Calculated properties

Q: What does r2SCAN meta-GGA give for Ti₂NbBi (P4/mmm)?
A: The interband ε2 at 0.5 eV is 20, the interband ε2 at 0.75 eV is 36, the interband ε2 at 1 eV is 42, the interband ε2 at 1.25 eV is 38, the interband ε2 at 1.5 eV is 28 and the interband ε2 at 2 eV is 25.

Q: What does r2SCAN meta-GGA give for NiSn₂ (Fm-3m)?
A: The a-axis lattice constant is 6.222 Å, the crystallographic density Dx is 8.166 g cm⁻³, the mean NN distance is 2.694 Å and the average distance d_avg from Sn to the 4 nearest atoms is 2.694 Å.

Q: What does r²SCAN with HSE06 band edges give for interstitial H in Bi₁₄O₁₆(SeO₄)₅ (C2)?
A: The 300 K emission peak width (FWHM) for capture of a CBM electron by the 0 charge state is 0.73 eV.

Q: What does r²SCAN+U give for BaCuFeF₇ (Cc) (at 300 K)?
A: The lattice thermal conductivity is 1.4 W m⁻¹ K⁻¹, the kL (no isotope scattering) is 1.4 W m⁻¹ K⁻¹, the κ_lat (grain size 100 nm) is 1.2 W m⁻¹ K⁻¹, the lattice thermal diffusivity αL is 0.51 mm²/s, the constant-volume heat capacity is 2.71 MJ/(m³ K) and the mode-heat-capacity-weighted average anharmonic linewidth as a percentage of frequency is 5.4.

Q: What does HSE03 give for tetragonal yttrium dicarbide?
A: The atomic volume is 13.8 Å^3/atom.
In experiments on YC2 (I4/mmm), the volume is 13.95 Å³/atom (diffraction).

Q: What does r2SCAN meta-GGA give for Rh₅BeGa₄ (P4/mmm)?
A: The average volume of rhodium atoms by Bader partitioning is 16.9 Å^3, the average volume of beryllium atoms by Bader partitioning is 2.6 Å^3 and the average volume of gallium atoms by Bader partitioning is 10.5 Å^3.

Q: What does r²SCAN+rVV10 give for In₂Se₅ (Cc)?
A: The phonon cutoff frequency is 254 1/cm, the highest zone-centre LO frequency is 253 1/cm, the phonon band centre is 131 1/cm, the Debye temperature from the mean lattice vibrational frequency is 250 K, the width of the largest phonon bandgap is 13 1/cm and the zero-point vibrational energy (ZPVE) is 24.3 meV per atom.

Task: estimate the N12 result for PbCd₄S₃Se₂ (C2/m).
Answer: theoretical lowest direct band-gap energy E_dir 1.113 eV